DFT results

zinc dichloride (R-3m), nanosheet, 4L / rev-vdW-DF2 / cleavage energy E_cl: 0.22 J/m2
CuSnF6 (P-1) / DFT-PBE / theoretical density: 4.19 g/cm^3 / energy relative to the most stable decomposition products: -44 meV/atom / crystal binding energy relative to isolated atoms: 3.79 eV/atom
Au1 F6 Na1 (R-3) / DFT-r2SCAN / theoretical density: 4.86 g/cm^3 / energy relative to the most stable decomposition products: -182 meV/atom / crystal binding energy relative to isolated atoms: 2.85 eV/atom
Ho2 Ni1 Pt7 (P4/mmm) / DFT-r2SCAN (remark: the crystal is unstable) / energy released on O2 uptake: 8.60 eV per molecule
ε-iron monosilicide (P213) / DFT-HSE06 (remark: doubtful: the step to a band edge, which was taken from another method's bands, may not hold here) / calculated energy band gap: 1.41 eV [expt.: band gap = 0.06 eV (cubic, approximate, below 100 K; gap closes at higher temperature)]
HfWSi (P3m1) / DFT-r2SCAN / volume: 17.8 Å3/atom
Cs2 Cu1 Hg2 O4 (P21/m) / r2SCAN+rVV10 / theoretical density: 6.65 g/cm^3 / crystal binding energy relative to isolated atoms: 2.92 eV/atom / total DOS at the Fermi energy: 0.093 per eV per atom
Cd1 Mg3 Se4 (P-43m) / HSE06 with spin-orbit coupling / E_g,dir − E_g (HSE06+SOC): 0.00 eV / HSE06 band gap reduction due to spin-orbit coupling: 0.13 eV
VPt3 (Pm-3m), (111) surface, 8.9 Å film / CHGNet 0.3.0 (machine-learned potential) / surface formation energy: 0.85 J/m2
zinc-blende CdTe (F-43m), +1.5% biaxial strain in the (001) plane / revPBE+D3(BJ) / calculated energy band gap: 0.72 eV [expt.: unstrained CdTe (F-43m): band gap = 1.56 eV (bulk)]
Co5 O12 P3 (P1) / DFT-r2SCAN / highest magnetic moment on any atom: 2.47 Bohr magnetons / magnetization: 0.00 T / lowest energy among non-FM spin configurations, referenced to FM: -6 meV per magnetic atom
Ag2 O2 Pd1 (Immm) / DFT-HSE06 / volume: 14.0 Å3/atom [expt.: volume = 13.56 Å³/atom (diffraction)]